DFT results

We ran DFT-r2SCAN on MnNiRhGe (F-43m) and found that its largest local moment is 3.80 μB, its magnetization is 1.09 T, its absolute DOS spin polarization at EF is 53 % and its energy gain of the FM state over the most stable alternative spin configuration is 38 meV per magnetic atom.
We ran DFT-PBE on Hg4Se3S (P-43m) and found that its energy of mixing ΔE_mix (reference states: HgS and HgSe, both in space group F-43m) is 3.636 meV atom⁻¹.
We ran DFT-r2SCAN on Hf6P2N (C2/m) and found that its volume per atom is 17.0 Å3/atom.
When La4RuPb2 (I-42d) is calculated with r²SCAN, from the Fermi surface, the mean plasma frequency is 1.52 eV.
We ran DFT-PBEsol on LaAlBr (P-3m1) and found that its λ × mean-squared phonon energy is 111 meV² and its ωln is 15.8 meV.
When NbSe2Br2 (C2/m) is calculated with rVV10, the total magnetic moment per atom is 0.00 μB/atom.
We ran DFT-PBEsol on rock salt scandium mononitride (Fm-3m) and found that its Poisson's ratio (Voigt–Reuss–Hill average) is 0.191, its isotropic aggregate VP is 9.982 km/s, its transverse wave speed cT in a polycrystalline solid is 6.167 km/s and its elastic Debye temperature θD is 905.6 K. In experiments on it, the Debye temperature is 721 K.
When Ga2SnI2 (I-4m2) is calculated with DFT-HSE06, the calculated minimum direct band gap is 0.73 eV.
We ran r²SCAN, from the Fermi surface on NbRh2B2 (P31) and found that its mean plasma frequency is 1.79 eV.
When LiMg6Ga (Amm2) is calculated with PBEsol with the coupling to phonons, the Sommerfeld coefficient is 8.92 mJ/(mol K²).
We ran BLYP on SnGeSi2O8 (Imm2) and found that its harmonic mean of the directional hole effective masses is 1.431 m_0.
When TaMoN2 (Imm2) is calculated with DFT (LDA), the N(E) within ~0.2 eV of EF is 0.340 states/eV per atom and the mean magnitude of the group velocity on the Fermi surface is 5.095 10⁵ m/s.
When GaZr2AsTe2 (P-4m2) is calculated with DFT-r2SCAN, the ρ_calc is 6.80 g/cm^3, the decomposition energy ΔEd (compound minus competing phases) is 39 meV atom⁻¹, the E_coh is 4.57 eV atom⁻¹ and the electronic DOS g(EF) is 0.15 per eV per atom.
We ran AM05 on 9R metallic lithium (R-3m) (shear strain of +2.25% between the [11-20] and [0001] directions) and found that its N(E) within ~0.2 eV of EF is 0.503 states/eV per atom and its mean magnitude of the group velocity on the Fermi surface is 7.708 10⁵ m/s.
When L12 TaIr3 (Pm-3m) is calculated with PET-OMAD-S (machine-learned potential), the volume per atom is 14.6 Å3/atom. Experimentally, it has a volume of 14.70 Å³/atom (diffraction).
When CrSeBr (P3m1) is calculated with DFT-PBE, the largest local moment is 2.86 μB, the magnetization is 0.43 T and the energy gain of the FM state over the most stable alternative spin configuration is 0.2 meV per magnetic atom.